DFT results

When ordered Hg<sub>0.5</sub>Zn<sub>0.5</sub>Te (#26) is calculated with r2SCAN+rVV10, the electron effective mass for density of states calculations is 0.056 mₑ, the electron effective density of states (Nc) at 300 K is 3.3e+17 per cm³, the energy distance from the lowest conduction band to the next is 0.58 eV, the hole effective mass is 0.47 mₑ, the hole DOS mass m<sub>dh</sub> is 0.62 mₑ and the valence band effective density of states N<sub>v</sub> at 300 K is 1.2e+19 per cm³. We ran r2SCAN+rVV10 on the rubidium thallium telluride RbTlTe<sub>5</sub> (#8) and found that its ΔE(VB1–VB2) is 0.87 eV. We ran r2SCAN+rVV10 on the barium gold iodide Ba<sub>3</sub>AuI<sub>5</sub> (#187) and found that its bulk elastic modulus is 28 GPa. We ran r2SCAN+rVV10 on the sodium lithium thallium iodide NaLiTl<sub>2</sub>I<sub>4</sub> (#10) and found that its hull distance is 29 meV atom⁻¹, its atomization energy per atom is 2.70 eV/atom, its calculated density is 5.52 g/cm^3 and its ΔH<sub>f</sub> (incl. SOC) is -0.994 eV/atom. When the Y-Ag-Ga compound Y<sub>5</sub>AgGa<sub>2</sub> (#140) is calculated with r2SCAN, the volume per atom is 26.3 A^3/atom. We ran r2SCAN+rVV10 on Rb<sub>2</sub>Mn<sub>2</sub>C<sub>12</sub>O<sub>12</sub>·2H<sub>2</sub>O (#14) and found that its bulk elastic modulus is 43 GPa. We ran r2SCAN+rVV10 shifted to the HSE06 gap on bismuth disulfide (#4) and found that its theoretical absorption threshold measured from the band-gap energy is 0.08 eV, its direct absorption edge (α = 10 μm⁻¹) is 2.05 eV, its optical absorption coefficient for vertical transitions at a wavelength of 589 nm is 13 per μm and its ideal PCE at 0.5 μm absorber thickness (direct transitions only) is 28.7 %. We ran M06-SX on silver aluminum selenide (#115) (+2.4% (001) biaxial strain, out-of-plane dimension fixed) and found that its theoretical energy gap is 1.84 eV. As measured, unstrained AgAlSe2 (I-42d) has a band gap of 2.55 eV. When mobile holes (h⁺) in zirconium tungstate (#164) is calculated with HSE06 + SOC, the Seebeck coefficient α for a doping density of 1e+18/cm³ at 300 K is 787 uV/K, the Seebeck coefficient α for a doping density of 1e+19/cm³ at 300 K is 589 uV/K, the Seebeck coefficient α for a doping density of 1e+20/cm³ at 300 K is 391 uV/K and the Seebeck coefficient α for a doping density of 1e+21/cm³ at 300 K is 196 uV/K. We ran r2SCAN on the (001) facet of manganese cobalt aluminum boride Mn<sub>2</sub>CoAl<sub>2</sub>B<sub>2</sub> (#65) (Al<sub>2</sub>B<sub>2</sub> termination above Mn<sub>2</sub>Co) and found that its workfunction is 4.59 eV. We ran r2SCAN on the point defect Va<sub>V</sub> (q = 0) (14-fold site) in V-Cr compound V<sub>4</sub>Cr (#166) (35-atom host supercell) and found that its maximum host-atom displacement is 0.248 Å. We ran r2SCAN on Y3Mg2Zn2 (C2/m) and found that its V<sub>zz</sub> at the Mg nucleus is -0.37 ×10²¹ V/m², its (V<sub>xx</sub> − V<sub>yy</sub>)/V<sub>zz</sub> at the Mg site is 0.97, its absolute value of the nuclear quadrupole coupling constant of magnesium is 1.76 MHz, its highest Mg NQR frequency is 0.469 MHz, its V<sub>zz</sub> at the Zn nucleus is -1.86 ×10²¹ V/m² and its (V<sub>xx</sub> − V<sub>yy</sub>)/V<sub>zz</sub> at the Zn site is 0.54.